As measured, CdP2 (P43212) has a highest zone-centre phonon of 465.7 cm⁻¹ (single crystal, infrared reflectance). We ran r²SCAN on β-cadmium diphosphide (remark: without LO-TO splitting) and found that its highest-frequency Γ mode without LO–TO splitting is 468 cm-1.

We ran rVV10 on TaMo2S2Se4 (P3m1) (remark: without LO-TO splitting) and found that its highest-frequency Γ mode without LO–TO splitting is 356 cm-1.

We ran revPBE on EuF2 (Fm-3m) (remark: without LO-TO splitting) and found that its highest-frequency Γ mode without LO–TO splitting is 253 cm-1.

We ran MACE-MPA-0 (machine-learned potential) on ordered Ga0.25Al0.75P0.75Sb0.25 (R3m) (remark: without LO-TO splitting) and found that its highest-frequency Γ mode without LO–TO splitting is 390 cm-1.

We ran GGA-PBEsol on AcRhH6 (R-3m) (remark: without LO-TO splitting) and found that its highest-frequency Γ mode without LO–TO splitting is 1946 cm-1.

We ran r²SCAN on SrVHTeO6 (P2_1/c) (remark: without LO-TO splitting) and found that its highest-frequency Γ mode without LO–TO splitting is 3176 cm-1.

When Sc2HfZnN (P4/mmm) is calculated with GGA-PBEsol (remark: without LO-TO splitting), the highest-frequency Γ mode without LO–TO splitting is 580 cm-1.

When PtAlO2 (R-3m) is calculated with r²SCAN (remark: without LO-TO splitting), the highest-frequency Γ mode without LO–TO splitting is 795 cm-1.

When Nb3CN2 (Amm2) is calculated with r²SCAN (remark: without LO-TO splitting), the highest-frequency Γ mode without LO–TO splitting is 715 cm-1.

When TaVGa2 (Amm2) (+1.6% biaxial strain in the (001) plane) is calculated with HSE (remark: without LO-TO splitting), the highest-frequency Γ mode without LO–TO splitting is 304 cm-1.

We ran r²SCAN on Zr5CuSn3 (P6_3/mcm) (remark: without LO-TO splitting) and found that its highest-frequency Γ mode without LO–TO splitting is 248 cm-1.

When Cr6CoAl (P4/mmm) is calculated with SevenNet-l3i5 (machine-learned potential) (remark: without LO-TO splitting), the highest-frequency Γ mode without LO–TO splitting is 319 cm-1.

When HfInSe2 (R-3m) is calculated with SevenNet-l3i5 (machine-learned potential) (remark: without LO-TO splitting), the highest-frequency Γ mode without LO–TO splitting is 238 cm-1.

We ran HSE on CaPtN (P42/mmc) (+4.5% biaxial strain in the (110) plane) (remark: without LO-TO splitting) and found that its highest-frequency Γ mode without LO–TO splitting is 879 cm-1.

We ran GGA-PBEsol on LaIn2Al (P4/mmm) (remark: without LO-TO splitting) and found that its highest-frequency Γ mode without LO–TO splitting is 204 cm-1.

Experiment gives Cu3N (cubic anti-ReO3, Pm-3m) a highest zone-centre phonon of 629.1 cm⁻¹ (film, FTIR reflectivity and transmissivity). When copper nitride (Pm-3m) is calculated with optB88-vdW (remark: without LO-TO splitting), the highest-frequency Γ mode without LO–TO splitting is 634 cm-1.